First-principles data

AlAg2Sc8 (C2/m) by r2SCAN → largest spin moment within a sphere 0.16 μB
Rb2ScPuSe4 (P2/m) by r2SCAN+rVV10 shifted to the HSE06 gap → calculated onset above band gap 0.23 eV, onset of direct absorption at 10 per μm 2.72 eV, direct absorption at 589 nm 2.4 per μm, efficiency of an ideal solar cell 0.5 μm thick by direct absorption 21.9 %
Ag2CaBaP2 (P-3m1), conduction electrons by r2SCAN + spin-orbit coupling (remark: The undoped crystal's own electrons and holes change the coefficient by 10 μV/K or more up to 10¹⁸ per cm³ at 300 K, up to 10¹⁹ at 600 K and up to 10²⁰ at 900 K, and the second set's often at heavier doping and lower temperature too. Those values, of which some even have their sign reversed, hang on the gap, and on giving electrons and holes the same relaxation time. r2SCAN usually makes a gap too narrow. HSE06 gives these bands a gap of 0.55 eV) → Seebeck coefficient at 900 K (doping 1e+18 per cm³) 88 μV/K, Seebeck coefficient at 900 K (doping 1e+19 per cm³) 32 μV/K, Seebeck coefficient at 900 K (doping 1e+20 per cm³) -249 μV/K, Seebeck coefficient at 900 K (doping 1e+21 per cm³) -135 μV/K
CV2 (P-3m1), +1% [0001] uniaxial strain by PET-OMat-S (machine-learned potential) → volume 11.0 Å³/atom [measured: unstrained CV2 (Pbcn): volume 10.99 Å³/atom (diffraction)]
zinc tantalate (P42/mnm), O 1s XPS peak by HSE06 → binding energy from the valence band top 526.84 eV
HgKRbF6 (P3m1) by r2SCAN → energy above hull 3 meV/atom, cohesive energy 2.82 eV/atom, density 4.96 g/cm³, formation energy with spin-orbit coupling -2.015 eV/atom
Si2O3Cl2 (R-3) by r2SCAN+rVV10 → density 2.16 g/cm³
chromium(VI) fluoride (R-3), under an applied pressure of 2 GPa by vdW-DF3-opt2 → calculated smallest direct gap 1.936 eV
Pd8NiCo2 (C2/m) by r2SCAN → magnetic moment 0.72 μB/atom
Cr2Sr3O8 (P1) by r2SCAN+U → energy above hull 0.0 meV/atom, density 4.56 g/cm³
AlNi4Sb (F-43m) by PET-OMat-S (machine-learned potential) → shear modulus (Hill average) 33.08 GPa, Young's modulus (Hill average) 92.30 GPa, elastic constant C11 170.4 GPa, elastic constant C12 135.1 GPa, elastic constant C44 50.25 GPa, Poisson's ratio (Hill average) 0.395
Ta2Sr3O3S4 (P63) by LDA → volume 19.5 Å³/atom